Compound & Symmetry & System & Method & Remark & Result & measured \\
\hline
Ca$_{4}$AgZn & P4/mmm & - & DFT-r2SCAN & - & absorption of a small sphere in water (400 to 700 nm) 59 μm²/μm³; absorption of a small sphere in water (700 to 1350 nm) 5.2 μm²/μm³ & - \\
LaCuAuGe$_{2}$ & I$\bar{4}$m2 & - & DFT-HSE06 & - & density of states within about 0.4 eV of the Fermi level 0.221 states/eV per atom & - \\
Ca$_{5}$Au$_{4}$Bi & P4/mmm & - & DFT-r2SCAN & - & wavelength (dip in reflectance) 420 nm; reflectance (dip in reflectance) 35 % & - \\
melt-quenched amorphous Al$_{0.74}$Si$_{0.26}$O$_{1.63}$ & - & - & r2SCAN+rVV10 & a learned potential made the glass & Cahill-Pohl minimum thermal conductivity at 300 K 1.3 W/(m K); Cahill-Pohl minimum thermal conductivity at high temperature 1.7 W/(m K); longitudinal speed of sound 7.34 km/s; transverse speed of sound 4.13 km/s & - \\
LuCu4Be & R3m & - & Ziman's formula (on r2SCAN's electron-phonon coupling, with PBEsol's spin-orbit correction) & - & rise of the phonon-limited resistivity with temperature at 300 K in r2SCAN, with any correction for spin-orbit coupling 0.382 % per K & - \\
TaPd$_{7}$ & I4/mmm & biaxial ε$_{∥}$ = -1.5%, (110) plane & SevenNet-0 (machine-learned potential) & - & volume 15.4 Å³ per atom & - \\
MoCr$_{3}$Al$_{2}$C$_{2}$ & P3m1 & - & SevenNet-l3i5 (machine-learned potential) & - & shear modulus (Hill average) 66.41 GPa; Young's modulus (Hill average) 175.7 GPa; elastic constant C11 251.9 GPa; elastic constant C12 126.3 GPa; elastic constant C13 116.7 GPa; elastic constant C33 262.2 GPa & - \\
La$_{4}$CoAu$_{2}$ & C2/m & - & DFT-r2SCAN & - & states at Fermi level with spin-orbit coupling 0.89 per eV per atom & - \\
ordered Na$_{0.5}$K$_{2.5}$P & P3m1 & - & DFT-r2SCAN & - & mean electron mass 0.17 electron masses & - \\
CuSbAs$_{2}$ & P$\bar{4}$m2 & - & r2SCAN+rVV10 & - & density 5.84 g/cm³; energy above competing phases 78 meV/atom; cohesive energy 3.19 eV/atom; states at Fermi level 0.16 per eV per atom & - \\
Sr$_{2}$Zn$_{4}$Sn$_{3}$Bi & P$\bar{4}$m2 & - & DFT-r2SCAN & - & field gradient Vzz (Sr) 1.95 ×10²¹ V/m²; field gradient's asymmetry (Sr) 0.33; quadrupole coupling size (Sr) 14.3 MHz; highest NQR line (Sr) 2.37 MHz; field gradient Vzz (Bi) -46.5 ×10²¹ V/m²; field gradient's asymmetry (Bi) 0.00 & - \\
Pt$_{2}$GeSi$_{2}$ & P$\bar{1}$ & neutral silicon vacancy (5-fold site), 30 atoms per supercell, pure elements as reference & r2SCAN+D3(BJ) & doubtful: it includes the strain energy of another functional's geometry & defect formation energy 2.11 eV & - \\
Mn(SeO$_{3}$)$_{2}$ & P2$_{1}$/c & temperature: 300, grain: 50, mass of: O, mass: 32.0 & Boltzmann equation in the hybrid HSE06, with O's mass set to 32 & - & mean width of the phonons, as a share of their frequency, at 300 K by the Boltzmann equation in HSE06, with one element's mass changed 1.11 %; share of the lattice thermal conductivity that is tunnelling between modes at 300 K by the Boltzmann equation in HSE06, with one element's mass changed 3.15 %; share of the heat-carrying phonons' scattering that is by four-phonon collisions at 300 K by the Boltzmann equation in HSE06, with one element's mass changed 8.1 %; free path beyond which half of the heat is carried at 300 K by the Boltzmann equation in HSE06, with one element's mass changed 48.9 nm & - \\
GdNbO$_{4}$ & I4$_{1}$/a & - & DFT-r2SCAN & - & mean Bader charge (Gd) 2.25 e; mean Bader charge (Nb) 2.78 e; mean Bader charge (O) -1.26 e & - \\
CsMgH$_{3}$ & Pmmn & - & DFT-r2SCAN & - & volume 17.3 Å³ per atom & - \\
rock-salt HfN & - & +1.6% strain along [111], no Poisson relaxation & DFT-PBEsol & - & resistivity from phonons at 300 K (in the basal plane) 12.04 μΩ cm; resistivity from phonons at 300 K (along c) 11.89 μΩ cm; electron-phonon coupling constant λ 0.742; electrons' mean free path at 300 K 5.684 nm & unstrained HfN (Fm-3m): resistivity = 33 μΩ cm (295 K, handbook value); unstrained HfN (fcc, Fm-3m): resistivity = 33 μΩ cm \\
P63/mmc BN(0001) on Fm-3m Pd(111) & - & - & r2SCAN+rVV10 & an idealized interface; this method failed its lab check & inverse interface capacitance with relaxed ions -2.8 m²/F; added equivalent oxide thickness with relaxed ions -1.0 Å & - \\
La$_{3}$FeBi & R3m & biaxial ε$_{∥}$ = -1%, (0001) plane & DFT-r2SCAN & - & volume 28.9 Å³ per atom & - \\
TaRh & Cmcm & - & PET-MAD-S 1.6 (machine-learned potential) & - & volume 15.9 Å³ per atom & - \\
CdInSbSe & R3m & - & TASK & - & hole mass (harmonic mean over directions) 0.134 m_e & - \\
Nb$_{3}$K$_{2}$RbO$_{9}$ & P3m1 & - & DFT-PBEsol & - & bulk modulus 123 GPa & - \\
SbSiSe$_{3}$ & R$\bar{3}$ & - & r2SCAN+rVV10 & - & energy above hull 24 meV/atom; cohesive energy 3.52 eV/atom; density 4.86 g/cm³; formation energy with spin-orbit coupling -0.369 eV/atom & - \\
Na$_{3}$PaV$_{2}$Te$_{6}$ & C2/m & - & DFT-HSE06 & - & theoretical least direct gap 1.82 eV & - \\
Pd$_{3}$Ag & Imm2 & - & DFT-r2SCAN & - & field gradient Vzz (Ag) 1.93 ×10²¹ V/m²; field gradient's asymmetry (Ag) 0.24 & - \\
TiAl$_{3}$(112) [I4/mmm]/Sr$_{3}$BiN(100) [Pm$\bar{3}$m] interface & - & - & r2SCAN+rVV10 & this method failed a lab check: work of separation & work of separation 1.50 J/m² & - \\
Ag(111)–monolayer WSSe (Se side down) interface & - & - & r2SCAN+rVV10 & - & unrelaxed work of separation 0.607 J/m²; spacing 2.89 Å; work function of the contact 4.62 eV; change of vacuum level on adding the sheet 0.117 eV & - \\
Na6MnTe4 & P63mc & - & r2SCAN+rVV10 and HSE06 & - & highest polar longitudinal frequency 221 cm-1 & - \\
Nb$_{4}$AlC$_{2}$ & Cmcm & - & DFT-r2SCAN & - & colour CIELAB (L*) 77; colour CIELAB (a*) 1; colour CIELAB (b*) 3; colour CIELAB (C*) 3 & - \\
Fm-3m Li2Te(110) on I4/mmm Ca4Sb2O(001) & - & - & r2SCAN+rVV10 with HSE06 band edges & - & valence offset (film less substrate) -1.36 eV; conduction offset (film less substrate) 0.196 eV & - \\
ordered In$_{0.25}$Ga$_{0.75}$P$_{0.5}$Sb$_{0.5}$ & P3m1 & - & HISS & doubtful & theoretical band gap 0.32 eV & - \\
AgGa$_{2}$S$_{3}$I & Cm & - & r2SCAN+SOC & - & theoretical band gap 1.48 eV & - \\
Sr4Zn3Si5 & P-6m2 & - & DFT-r2SCAN & - & bulk modulus 54 GPa & - \\